Simulation summary

According to r2SCAN+rVV10, Gd6BCl12 [R-3] has a cell volume per atom of 27 Å3/atom.

In experiments on InSb (F-43m), the volume is 34.12 Å³/atom (diffraction). According to HSE06, InSb [P4_2/mnm, #136] has a cell volume per atom of 37 Å3/atom.

According to r2SCAN+rVV10, Co2Te [Cmcm, #63] has a cell volume per atom of 18 Å3/atom.

According to r2SCAN, Zr2ZnCaN4 [Cmcm, #63] has a cell volume per atom of 13 Å3/atom.

In the lab, TbPO4 (I41/amd) shows a volume of 12.13 Å³/atom (diffraction). At the PBE level, TbPO4 [I41/amd] shows a cell volume per atom of 12 Å3/atom.

According to optB86b-vdW, ZnBa2As2S6 [P2_1, #4] has a cell volume per atom of 27 Å3/atom.

At the r2SCAN+rVV10 level, NiLa2Te [R-3m, #166] shows a cell volume per atom of 29 Å3/atom.

According to r2SCAN, PrNiGe [P63/mmc] (no spin) has a cell volume per atom of 21 Å3/atom.

At the r2SCAN level, IrZr2Si2 [C2/m, #12] shows a cell volume per atom of 17 Å3/atom.

According to r2SCAN, Np2SrBaO6 [Cmmm, #65] has a cell volume per atom of 17 Å3/atom.

Measurements on YS (Fm-3m) find a volume of 20.65 Å³/atom (diffraction). At the r2SCAN level, rock-salt YS [Fm-3m, #225] shows a cell volume per atom of 21 Å3/atom.

At the r2SCAN level, In2Mg5Sr [Immm, #71] shows a cell volume per atom of 27 Å3/atom.